r2SCAN predicts that La5ZnPb3 [P63/mcm] (remark: metallic, and in good metals electrons carry most of the heat) has a bulk over shear modulus of 2.29, a longitudinal sound speed of 3.12 km/s, a transverse sound speed of 1.64 km/s, a mean sound speed of 1.83 km/s, a Debye temperature of 171 K and a minimum lattice thermal conductivity of 0.35 W/(m K).
r2SCAN gives Ag₂Au₉Zn [P4/mmm] a resistivity times mean free path along worst axis of 10.8 ×10⁻¹⁶ Ω m².
r2SCAN predicts that B₂Mg₃O₈Pd [C2/m] (at 600 K) has a cubic forces at classical thermal displacements percent of harmonic of 18, a four phonon percent of heat carrying phonons scattering of 11 and a tunnelling percent of conductivity of 5.
r2SCAN predicts that Er₂Ni₂Pb [Cmmm] has a shear modulus of 31.3 GPa, a Young's modulus of 83.6 GPa, a Poisson ratio of 0.34, a density of 10.9 g/cm³, a hydrostatic bulk modulus of 85.3 GPa and a universal anisotropy index of 1.8.
r2SCAN predicts that Hf3RhCu2Al3 [P-62m] has an elastic constant (C11) of 237 GPa, an elastic constant (C12) of 93.9 GPa, an elastic constant (C13) of 122 GPa, an elastic constant (C33) of 202 GPa and an elastic constant (C44) of 110 GPa.
r²SCAN shifted to the HSE06 gap predicts that Ca2MgTeO6 [C2/m] has a refractive index at long wavelengths of 1.83, an electronic permittivity of 3.34, a refractive index at 589 nm of 1.85, a birefringence at long wavelengths of 0.019, a birefringence at 589 nm of 0.020 and a Abbe number of 50.
r2SCAN gives the (0001) facet of aphthitalite (tripotassium sodium disulfate) (terminated by half a layer of Na, with K beneath) an outer atoms move out from slab middle (Na) of -0.29 Å.
r2SCAN predicts that Ca₂Mg₃ [P4/mmm] has an elastic constant (C11) of 34.5 GPa, an elastic constant (C12) of 22.9 GPa, an elastic constant (C13) of 25.7 GPa, an elastic constant (C33) of 35.6 GPa, an elastic constant (C44) of 29.4 GPa and an elastic constant (C66) of 23.7 GPa.
optPBE-vdW gives ScZrN2 [P4/mmm] (-0.5% uniaxial strain along [110]) a lowest optical phonon at the zone centre (negative if imaginary) of 235.7 cm⁻¹.
HSE06 gives wolframite-type gallium niobate a volume of 10.6 Å³/atom. Experimentally, GaNbO4 (C2) has a volume of 12.59 Å³/atom (diffraction).
HSE06 gives the (001) surface of alpha-LaS2 [P21/c] (ending in LaS over S, from the bulk band edges) a surface electron affinity of 3.36 eV.
r²SCAN+rVV10 with HSE06 band edges gives the tetragonal AgInS₂(110)/tetragonal AgAlSe₂(110) heterojunction, fit 2 (remark: not checked against measurements) a valence offset (film less substrate) of -0.05 eV and a conduction offset (film less substrate) of -0.91 eV.
r²SCAN+rVV10 with HSE06 band edges gives sulfur-site nitrogen (NS) in bismuthinite (bismuth(III) sulfide) [Pnma] (site 4c at 0.21 0.25 0.31) a unpaired electrons (charge +3) of 2, a unpaired electrons (charge +2) of 1, a unpaired electrons (charge +1) of 0.00 and a unpaired electrons (charge -1) of 0.00.
r2SCAN predicts that Ca₃O₁₃P₄ [C2/c] has a bulk over shear modulus of 2.53, a longitudinal sound speed of 6.07 km/s, a transverse sound speed of 3.09 km/s, a mean sound speed of 3.46 km/s, a Debye temperature of 446 K and a minimum lattice thermal conductivity of 1.3 W/(m K).
r2SCAN gives BaCaPt [P4/nmm] a lattice constant a of 4.812 Å, a lattice constant c of 8.116 Å, a density of 6.584 g/cm³, a mean distance to the nearest neighbour of 3.119 Å and a shortest distance between two atoms of 2.995 Å.
r²SCAN+rVV10 predicts that C₁₂H₈Cu₃N₁₄O₆ [P1̄] has a mean electron mass of 21.00 m_e.
r²SCAN+D3(BJ) gives C₁₀H₈N₂ [P2₁/c] (+1% uniaxial strain along [001]) a mean electron mass of 4.25 m_e.
r2SCAN predicts that Hf₂MgNSc [P4/mmm] has a states at the Fermi level per eV per atom of its element (Sc 3d) of 0.58, a states at the Fermi level per eV per atom of its element (Hf 5d) of 0.73 and a states at the Fermi level per eV per atom of its element (N 2p) of 0.057.
r2SCAN gives CuLaPb [P6₃/mmc] a nearest neighbours (Cu–Pb) of 2.68 Å and a nearest neighbours (La–Cu) of 3.39 Å.
r2SCAN gives Hf3Ru4In [R-3m] a bulk modulus of 205 GPa.
HSE06 predicts that Al2CrO5 [C2/c] has a calculated least direct gap of 2.21 eV.
r2SCAN predicts that KNOF2 [Pnma] has an elastic constant (C11) of 23.9 GPa, an elastic constant (C12) of 17.8 GPa, an elastic constant (C13) of 12.3 GPa, an elastic constant (C22) of 48.8 GPa, an elastic constant (C23) of 13.7 GPa and an elastic constant (C33) of 23.0 GPa.
r2SCAN predicts that BiClO₂Pb [Cmcm] has a mean Bader basin volume (Pb) of 22.1 Å³, a mean Bader basin volume (Bi) of 20.5 Å³, a mean Bader basin volume (O) of 13.4 Å³ and a mean Bader basin volume (Cl) of 29.4 Å³.
r2SCAN predicts that GdOSi [R3̄m] has an elastic constant (C11) of 207 GPa, an elastic constant (C12) of 81.7 GPa, an elastic constant (C13) of 53.2 GPa, an elastic constant (C33) of 192 GPa, an elastic constant (C44) of 67.5 GPa and an elastic constant (C14) of 6.4 GPa.